First-principles data

Ir3NiSi2 [P-4m2, no. 115] by r2SCAN meta-GGA -> unit-cell parameter a 3.914 angstrom, c-axis lattice parameter 5.551 angstrom, ρ_calc 13.50 g/cc, average nearest-neighbor distance 2.398 angstrom
TiPd3 [Pmmn, no. 59], biaxially strained by +1.5% in the (001) plane by r2SCAN meta-GGA -> unit-cell parameter a 4.500 angstrom, b lattice parameter 5.617 angstrom, c-axis lattice parameter 4.783 angstrom, ρ_calc 10.09 g/cc, average nearest-neighbor distance 2.735 angstrom, minimum first-shell distance around Pd 2.731 angstrom
C6Al2Cl10N2S4 [P-1] by HSE06+D3 -> unit-cell parameter a 7.229 angstrom, b lattice parameter 7.343 angstrom, c-axis lattice parameter 11.37 angstrom, ρ_calc 1.910 g/cc, average nearest-neighbor distance 1.758 angstrom, minimum first-shell distance around Cl 1.677 angstrom; vs experimental value: a = 7.202, b = 7.229, c = 11.284 Å (293 K, X-ray diffraction, on the paper's own axes)
In2Si2O7 [C2/m, no. 12], tungsten replacing silicon, doped with 25% tungsten by r2SCAN meta-GGA -> unit-cell parameter a 6.597 angstrom, b lattice parameter 8.758 angstrom, c-axis lattice parameter 4.907 angstrom, doped-site bond distance d_avg, averaged over the 4 nearest neighbours 1.901 angstrom, ΔV_atom/V_atom 5.046 %